- SnAs (NaCl type, Fm-3m, 8 atoms per cell): unit cell volume (measured) 183.3 Å³, or 22.92 Å³ per atom
- ThInAu2 (Heusler-type ordered CsCl-type, Fm-3m, Z = 4, 300 K, cubic, doubled Heusler-type cell, X-ray diffraction): unit cell volume (measured) 353.4 Å³, or 22.09 Å³ per atom
- Fe4N (cubic, Pm-3m, Z = 1): unit cell volume (measured) 54.44 Å³, or 10.89 Å³ per atom
- CrSi2 (P6222, 9 atoms per cell, polycrystal, 97% dense, powder XRD): unit cell volume (measured) 108.1 Å³, or 12.01 Å³ per atom
- Ta3Sn (beta-W type, Pm-3n, 8 atoms per cell, polycrystal, X-ray diffraction): unit cell volume (measured) 147 Å³, or 18.38 Å³ per atom
- LaAlSi (I41md, Z = 4, single crystal, 150 K, single-crystal X-ray diffraction): unit cell volume (measured) 271.8 Å³, or 22.65 Å³ per atom
- K2Au3 (Immm, 10 atoms per cell, diffraction): unit cell volume (measured) 270.4 Å³, or 27.04 Å³ per atom
- AmO2 (cubic, Fm-3m, Z = 4): unit cell volume (measured) 155.4 Å³, or 12.95 Å³ per atom
- Zn (hexagonal, P63/mmc, 2 atoms per cell): unit cell volume (measured) 30.27 Å³, or 15.14 Å³ per atom
- IrGe4 (hexagonal, P3121, 15 atoms per cell): unit cell volume (measured) 259.6 Å³, or 17.31 Å³ per atom
- BaH4C4O6 (P212121, 60 atoms per cell, 293 K, diffraction): unit cell volume (measured) 620.4 Å³, or 10.34 Å³ per atom
- Bi5NO10 (P21/c, 64 atoms per cell, 210 K, diffraction): unit cell volume (measured) 1058 Å³, or 16.52 Å³ per atom
- Ba (bcc, Im-3m, 2 atoms per cell): unit cell volume (measured) 125 Å³, or 62.50 Å³ per atom
- UAu2Si2 (ThCr2Si2 type, I4/mmm, Z = 2, annealed at 500 C, X-ray powder diffraction): unit cell volume (measured) 183.3 Å³, or 18.33 Å³ per atom
- Cr3Ge (cubic, Pm-3n, Z = 2): unit cell volume (measured) 97.97 Å³, or 12.25 Å³ per atom
- CdH5C2SN3O5 (P-1, 34 atoms per cell, 291 K, diffraction): unit cell volume (measured) 382.1 Å³, or 11.24 Å³ per atom
- CuGaCr4S8 (A-site-ordered spinel (breathing pyrochlore), F-43m, Z = 4, 300 K, synchrotron powder XRD): unit cell volume (measured) 976.3 Å³, or 17.43 Å³ per atom
- PbSe (Fm-3m, Z = 4, 300 K): unit cell volume (measured) 232.6 Å³, or 29.08 Å³ per atom
- VO2 (VO2 (R), rutile, P42/mnm, 6 atoms per cell, polycrystal): unit cell volume (measured) 58.87 Å³, or 9.81 Å³ per atom
- CaMg2Sb2 (CaAl2Si2 type, trigonal, P-3m1, 5 atoms per cell, literature diffraction): unit cell volume (measured) 142.6 Å³, or 28.51 Å³ per atom
- CrBr3 (R-3, Z = 6, hexagonal axes): unit cell volume (measured) 632.3 Å³, or 26.35 Å³ per atom
- Cu2CoGeS4 (I-42m, Z = 2, X-ray powder diffraction): unit cell volume (measured) 293.7 Å³, or 18.35 Å³ per atom
- PuBe13 (NaZn13 type, Fm-3c, Z = 8, Be-rich, X-ray diffraction): unit cell volume (measured) 1087 Å³, or 9.71 Å³ per atom
- Nd4Os6O19 (cubic, La4M6O19 type, I23, Z = 2, X-ray diffraction): unit cell volume (measured) 718.6 Å³, or 12.39 Å³ per atom
- V2GaC (P63/mmc, 8 atoms per cell, 295 K, powder XRD): unit cell volume (measured) 96.19 Å³, or 12.02 Å³ per atom
- Cu2S (β, P63/mmc, Z = 2, high-temperature form, stable above 110 C): unit cell volume (measured) 91.34 Å³, or 15.22 Å³ per atom
- NpP2H2CO8 (Pna21, 56 atoms per cell, 193 K, diffraction): unit cell volume (measured) 738.2 Å³, or 13.18 Å³ per atom
- TbInRh (P-62m, 9 atoms per cell, diffraction): unit cell volume (measured) 189.2 Å³, or 21.02 Å³ per atom
- GeO2 (tetragonal, P42/mnm, 6 atoms per cell): unit cell volume (measured) 56.14 Å³, or 9.36 Å³ per atom
- Ho2Ni15B9 (Cmce, 208 atoms per cell, diffraction): unit cell volume (measured) 2112 Å³, or 10.15 Å³ per atom
- SmCuP2 (I4/mmm, 16 atoms per cell, diffraction): unit cell volume (measured) 286.4 Å³, or 17.90 Å³ per atom
- H10PtC2N2Cl2 (P4/mnc, Z = 4, 293 K, diffraction): unit cell volume (measured) 696.3 Å³, or 10.24 Å³ per atom